Compound & Symmetry & System & Method & Remark & Result & experimental value \\
\hline
ZrMo2 (100)/BaSe (100) junction & - & - & r2SCAN+rVV10 & - & shortest distance across 2.61 Å; interface dipole 1.32 eV & - \\
Hf4Ru7Si6 & #229 & - & r2SCAN meta-GGA & - & states at the Fermi level per eV per atom of its element (Hf 5d) 0.22; states at the Fermi level per eV per atom of its element (Ru 4d) 0.49; states at the Fermi level per eV per atom of its element (Si 3p) 0.24 & - \\
Ti5Mo3N4 & #25 & neutral Ti vacancy (VTi) (site 2 of 5), 24 atoms/cell & r2SCAN meta-GGA & - & mean outward shift of the defect site's first shell of neighbours -0.009 Å; largest shift of a host atom 0.124 Å & - \\
ScNiPdSn & #216 & - & r2SCAN meta-GGA & - & interband ε2 (0.5 eV) 42; interband ε2 (0.75 eV) 29; interband ε2 (1 eV) 18; interband ε2 (1.25 eV) 25; interband ε2 (1.5 eV) 22; interband ε2 (2 eV) 13 & - \\
Mg3FeO4 & #221 & - & r2SCAN+U & - & density 4.18 g/cm³; energy above competing phases 19 meV/atom & - \\
Sr5Ge3(213) slab & #140 & - & r2SCAN meta-GGA & - & surface energy 0.7 J/m2 & - \\
orthorhombic Fe3B & Pnma & at 600 K & r2SCAN meta-GGA & - & frequency below which heat is carried in 100 nm grains (50%) 115 cm-1; frequency below which heat is carried in 100 nm grains (90%) 223 cm-1 & - \\
Au3SO4F & #215 & - & SevenNet-l3i5 (machine-learned potential) & - & lowest optical phonon at the zone centre (negative if imaginary) -56.11 cm⁻¹ & - \\
Ba3Bi2F & #63 & - & r2SCAN+rVV10 & - & interband ε2 (0.5 eV) 4.9; interband ε2 (0.75 eV) 3.8; interband ε2 (1 eV) 4.6; interband ε2 (1.25 eV) 2.9; interband ε2 (1.5 eV) 2.5; interband ε2 (2 eV) 4.7 & - \\
SrAg2Au(105) slab & #139 & - & r2SCAN meta-GGA & - & surface energy 0.3 J/m2 & - \\
RbNpNbO6 & #74 & - & r2SCAN meta-GGA & - & energy above hull 31 meV/atom; cohesive energy 6.03 eV/atom; density 5.53 g/cm³; formation energy with spin-orbit coupling -2.889 eV/atom & - \\
amorphous Si40As24Se36 & - & - & r2SCAN with HSE06's shift & a learned potential made the glass & refractive index at 1550 nm 2.764 & - \\
K4Sr(CN2)3 & #229 & - & r2SCAN meta-GGA & - & field gradient Vzz (K) 0.36 ×10²¹ V/m²; field gradient's asymmetry (K) 0.00; quadrupole coupling size (K) 0.528 MHz; highest NQR line (K) 0.264 MHz; field gradient Vzz (Sr) 0.00 ×10²¹ V/m²; field gradient Vzz (C) -3.84 ×10²¹ V/m² & - \\
AuIn5Te8 & #111 & - & HSE06 hybrid DFT & - & calculated least direct gap 0.94 eV; calculated band gap with spin-orbit coupling 0.71 eV; calculated least direct gap with spin-orbit coupling 0.71 eV & AuIn5Te8 (alloy, P-42c): band gap 0.77 eV (UV-vis absorption) \\
platinum digermanide (PtGe2) & #225 & - & DFT (PBEsol) & - & elastic Debye temperature 152.0 K & - \\
Fe5Ir3 & #65 & - & r2SCAN meta-GGA & - & log moment slope with log volume 0.30; hydrostatic bulk modulus 237 GPa & - \\
KNa2P & Pmmn & +1.5% biaxial strain in the (001) plane, other dimensions held & RS-DDH & - & calculated smallest direct gap 1.028 eV & - \\
HfCoIrGa & #216 & - & r2SCAN meta-GGA & - & bulk modulus 199 GPa & - \\
BaAu2GeSe4 & #23 & - & r2SCAN+rVV10 & - & field gradient Vzz (Ba) -6.14 ×10²¹ V/m²; field gradient's asymmetry (Ba) 0.73; quadrupole coupling size (Ba) 35.0 MHz; highest NQR line (Ba) 19.0 MHz; field gradient Vzz (Ge) 0.55 ×10²¹ V/m² & - \\
Ba2Ca2P2O & #139 & - & r2SCAN+rVV10 & - & highest phonon frequency 441 cm-1; highest longitudinal phonon frequency at gamma 411 cm-1; mean phonon frequency 183 cm-1; Debye temperature of the mean phonon frequency 351 K; widest phonon gap 14 cm-1; zero point energy 34.1 meV/atom & - \\
FeB-type zirconium monogermanide & - & - & r2SCAN meta-GGA & - & density 7.238 g/cm³; mean distance to the nearest neighbour 2.700 Å; lattice constant a 7.097 Å; lattice constant b 3.920 Å; lattice constant c 5.405 Å; mean distance from Ge to its 9 nearest neighbours 2.796 Å & - \\
Bi2TeO6 & #64 & - & r2SCAN meta-GGA & - & energy above hull 8 meV/atom; cohesive energy 3.91 eV/atom; density 8.81 g/cm³; formation energy with spin-orbit coupling -1.139 eV/atom & - \\
Sc2VPt9 & #123 & - & r2SCAN meta-GGA & - & magnetisation 0.060 T; spin polarisation at Fermi level 18 % & - \\
BaGaGe & #187 & - & r2SCAN meta-GGA & - & electrons per atom (filled shells, Ge 4s) 1.3; band centre from the Fermi level (filled shells, Ge 4s) -9.00 eV; electrons per atom (filled shells, Ge 4p) 3.3; band centre from the Fermi level (filled shells, Ge 4p) -2.89 eV & - \\
chromium nitride (CrN) & #194 & uniaxial strain ε = -1% along [1-100] & DFT-LDA & - & density of states within about 0.2 eV of the Fermi level 0.692 states/eV per atom & - \\
Ti4IrAu & P4/mmm & (110) surface, 8.6 Å film & DFT (PBEsol) & - & density of states within about 0.2 eV of the Fermi level 1.213 states/eV per atom & - \\
amorphous Ga27Ge5Te47Se21 & - & - & r2SCAN+rVV10 & a learned potential made the glass; this method failed its lab check; its conductivities tend to be low & Allen-Feldman thermal conductivity (600 K) 0.141 W/(m K) & - \\
ML GaS on a VS2 electrode & - & - & r2SCAN+rVV10 & - & unrelaxed work of separation 0.253 J/m²; spacing 3.355 Å; work function of the contact 5.679 eV; change of vacuum level on adding the sheet -0.221 eV & - \\
Rb2Li2SiO4 & #2 & O-site N (NO), Wyckoff site 2i, x = 0.14, y = 0.36, z = 0.61 & r2SCAN with HSE06 band edges & - & zero phonon line (hole capture at charge -1) 2.91 eV; relaxation energy (hole capture at charge -1) 1.15 eV; mean phonon energy (hole capture at charge -1) 74 meV; lower bound on the Huang Rhys factor (hole capture at charge -1) 15.5; classical barrier to nonradiative capture (hole capture at charge -1) 0.68 eV; emission peak if radiative (hole capture at charge -1) 1.76 eV & - \\
TaN & P-62m & dilute Ti solute on Ta's site & r2SCAN meta-GGA & with a chemical potential of -1.69 eV for the replaced atom & heat of solution from its element -3.07 eV & - \\
Ca2RhAgC & #123 & - & r2SCAN meta-GGA & - & resistivity times mean free path along worst axis 55.9 ×10⁻¹⁶ Ω m² & - \\
NaZnP & P4/nmm & Pm on Na's site, in the growth that favours it most & r2SCAN with HSE06 band edges & further charges may be stable & formation energy with Fermi level in mid gap 1.85 eV & - \\